Calculated properties

Cd<sub>2</sub>ZnSe<sub>3</sub> (Imm2) by Boltzmann equation in r2SCAN+rVV10 => max-to-min anisotropy ratio of the phonon thermal conductivity at 300 K from r²SCAN BTE calculations 1.17, lowest principal lattice thermal conductivity at 300 K from the phonon Boltzmann equation with r2SCAN force constants 4.71 W m⁻¹ K⁻¹, mean fractional phonon linewidth ⟨Γ/ω⟩ at T = 300 K from vdW-corrected r²SCAN 2.3 %, direction-averaged lattice contribution to the thermal conductivity at 300 K from Boltzmann transport theory at the r2SCAN level 5.08 W m⁻¹ K⁻¹ [lab value: Cd2ZnSe3 (alloy, P63mc): thermal conductivity = 2.449 W/(m K) (295 K, photopyroelectric diffusivity and effusivity)]
Ag<sub>2</sub>AuSn<sub>5</sub>P<sub>6</sub> (P-3m1) by Boltzmann equation in r2SCAN (remark: without scattering by electrons; metallic, and in good metals electrons carry most of the heat; the lattice part leaves out scattering by electrons, so may be too high) => max-to-min anisotropy ratio of the phonon thermal conductivity at 300 K from r²SCAN BTE calculations 1.42, lowest principal lattice thermal conductivity at 300 K from the phonon Boltzmann equation with r2SCAN force constants 0.70 W m⁻¹ K⁻¹, direction-averaged lattice contribution to the thermal conductivity at 300 K from Boltzmann transport theory at the r2SCAN level 0.90 W m⁻¹ K⁻¹